crystal  space group  case  functional  remark  result
tetragonal ScBi$_2$O$_4$I  #123  -  r²SCAN  -  volume 17.5 Å³ per atom
orthorhombic GaTi$_3$  #59  -  r²SCAN  -  field gradient Vzz (Ga) 1.95 ×10²¹ V/m²; field gradient's asymmetry (Ga) 0.36; quadrupole coupling size (Ga) 8.08 MHz; highest NQR line (Ga) 4.13 MHz
ZrTi2Si  Cmcm  -  r²SCAN  -  field gradient Vzz (Zr) -6.55 ×10²¹ V/m²; field gradient's asymmetry (Zr) 0.80; quadrupole coupling size (Zr) 27.9 MHz; highest NQR line (Zr) 7.61 MHz; field gradient Vzz (Ti) 1.72 ×10²¹ V/m²; field gradient's asymmetry (Ti) 0.36
orthorhombic Zr$_3$Ca$_5$F$_{22}$  #18  -  a hybrid's calculation of manganese's light (HSE06 ΔSCF on r2SCAN+U's structure, scaled to measurement)  -  energy of Mn²⁺'s emission 2.569 eV
triclinic Nb$_3$Ti$_2$Hf  #2  -  r²SCAN  -  formation energy 0.06 eV per atom
triclinic AlAgSi$_3$O$_8$  #2  -  r²SCAN  -  elastic constant (C24) -19.2 GPa; elastic constant (C25) -6.6 GPa; elastic constant (C26) -7.6 GPa; elastic constant (C34) -15.5 GPa; elastic constant (C35) -8.1 GPa; elastic constant (C36) -3.6 GPa
monoclinic CuLaS$_2$  #14  S self-interstitial, defect formation energy minimized over growth conditions  r2SCAN with HSE06 band edges  further charges may be stable  formation energy with Fermi level in mid gap 1.23 eV
tetragonal SnScY  #129  -  r²SCAN  -  field gradient Vzz (Sn) 2.49 ×10²¹ V/m²; field gradient's asymmetry (Sn) 0.00